WS₂–WSe₂ alloy (25% WSe₂) doped with Ta to 10^20.7 cm⁻³, grown at 1100 °C, anion share 0.6 and a hydrogen partial pressure of 10^−3 bar, with a post-growth anneal at 775 °C
functional: r2SCAN
remark: hydrogen from H2 or its compound with the anion, whichever gives it the lower chemical potential
log10 hole carrier concentration (cm-3): 20.70
dopant supersaturation: -0.139 eV

MgZn₂O₃ (I4̄m2, #119), -1% biaxial strain in the (100) plane
functional: DFT-PBEsol
min. optical phonon freq. at Γ (imag. as negative): 116.6 1/cm
direction-averaged lattice contribution to the thermal conductivity at 300 K: 31.19 W/(m K)
phonon thermal conductivity perpendicular to the c-axis at 300 K: 34.60 W/(m K)
isotopically pure lattice thermal conductivity κ_pure at 300 K, averaged over x, y and z: 33.60 W/(m K)

Co₂Ni₄B₃ (I4/mcm, #140), no spin
functional: DFT-r2SCAN
modulus of rigidity: 120 GPa
modulus of elasticity: 315 GPa

ZrWAl₆ (P4/mmm, #123)
functional: SevenNet-l3i5 (machine-learned potential)
mean atomic volume: 16.2 Å³ per atom

AcPt₂Si₂(1 0 0) surface (C2/m, #12)
functional: DFT-r2SCAN
surface formation energy: 1.25 J m-2

β-cristobalite-like CO₂
functional: MACE-MPA-0 (machine-learned potential)
heat of formation: -1.08 eV per atom

Zn₃MnO₄ (R3m, #160)
functional: r2SCAN+U+rVV10
highest magnetic moment on any atom: 3.94 μ_B
μ_0M: 0.00 T
E(lowest non-FM order) − E(FM): -139 meV per magnetic atom

LaBN2 (P21)
functional: DFT-r2SCAN
ε(0): 22.0

CuBr (Pa3̄, #205)
functional: MS2
calculated E_g (direct): 0.326 eV
experimental value: CuBr (F-43m): band gap = 2.94 eV (298 K)

YCuH₂ (P6̄m2, #187)
functional: DFT-r2SCAN
density: 5.04 g/cc
cohesive energy E_c: 3.38 eV per atom
DOS(E_F): 0.252 per eV per atom

Li (Fm-3m)
functional: DFT-PBE
bulk modulus B_0: 14 GPa
experimental value: Li (Im-3m): bulk modulus = 11.5 GPa (compressibility)

KBCl4 (P63)
functional: DFT-PBE
density: 1.70 g/cc
E_hull (compound itself excluded from the hull): -21 meV atom⁻¹
cohesive energy E_c: 3.50 eV per atom

rock-salt MgO
functional: GW (G0W0@PBE)
calculated energy gap: 7.20 eV
experimental value: band gap = 7.8 eV (direct)

rock-salt SrO (Fm-3m), -0.5% biaxial strain in the (111) plane
functional: GW (G0W0@PBE)
calculated E_g (direct): 4.997 eV
experimental value: unstrained SrO (NaCl structure, Fm-3m): smallest direct gap = 5.79 eV (2 K, at X)

CdI2-type GeI₂ (P3̄m1, #164)
functional: DFT-r2SCAN
ε_∞ (r2SCAN): 7.13

Li₂ThO₃ (Immm, #71)
functional: DFT-r2SCAN
net spin moment: 0.00 μB/atom

AgAuBr2 (Pccm)
functional: DFT-r2SCAN
largest principal effective mass of holes: 0.93 m₀
splitting between the top two valence bands at the VBM: 0.95 eV
smallest vertical gap to the next band up among states near the conduction band edge: 0.75 eV
minimum splitting between the top two valence bands near the VBM: 0.83 eV
avg. in-plane m_h* from r2SCAN: 0.39 m₀

Na₂CoO₃ (Cmcm, #63)
functional: Slack's formula on r2SCAN's elastic constants
Slack-model lattice thermal conductivity κ_L at 300 K: 2.2 W/(m K)

Cs₂PbZnF₆ (Fm3̄m, #225)
functional: r2SCAN+rVV10
calculated energy gap: 4.71 eV

KOs₂O₆ (P3̄1m, #162)
functional: DFT-r2SCAN
calculated energy gap: 0.00 eV
experimental value: KOs2O6 (β-pyrochlore, Fd-3m): band gap = 0 eV (a metal, no gap)

rock-salt SrTe
functional: DFT (LDA)
polycrystalline longitudinal sound velocity: 3.714 km/s
polycrystalline transverse sound velocity: 2.145 km/s
Debye temperature derived from elastic moduli: 216.8 K

ordered CsI₀.₂₅Cl₀.₇₅ (Im3̄m, #229)
functional: DFT-r2SCAN
ε_∞ (r2SCAN): 2.86

zinc-blende ZnS (F-43m)
functional: DD-RSH-CAM with spin-orbit coupling
calculated smallest vertical gap relative to the band gap E_g, both from DD-RSH-CAM: 0.00 eV

NiAs-type CrTe
functional: DFT-r2SCAN
net spin moment: 2.00 μB/atom
experimental value: saturation moment per atom = 1.25 μB (0 K)

KNbSiO5 (Cm)
functional: DFT-HSE06
calculated direct gap E_g^dir: 4.06 eV

LaCuSeS (Pnma)
functional: DFT-PBE
density: 5.17 g/cc
E_hull (compound itself excluded from the hull): 37 meV atom⁻¹
cohesive energy E_c: 4.73 eV per atom

InGa₂As₃ (I4̄m2, #119)
functional: PET-OMAD-S (machine-learned potential)
remark: without LO-TO splitting
ω_max(Γ): 246 1/cm

Nd₂O₃ (Pmma, #51)
functional: DFT-r2SCAN
mean atomic volume: 15.6 Å³ per atom
experimental value: Nd2O3 (P321): volume = 15.35 Å³/atom (diffraction)

YCu₂Si₂ (I4/mmm, #139)
functional: DFT-PBE
heat of formation: -0.60 eV per atom

CsSbS₂ (C2/c, #15)
functional: r2SCAN, of the electrons alone, at long wavelengths
Δn: 0.714
refractive index (RI): 2.124

LiLuS₂ (R3̄m, #166)
functional: DFT-r2SCAN
calculated energy gap: 2.40 eV

ordered SiSe₀.₅S₁.₅ (P222₁, #17)
functional: vdW-DF-cx
density: 2.87 g/cc
E_hull (compound itself excluded from the hull): 9 meV atom⁻¹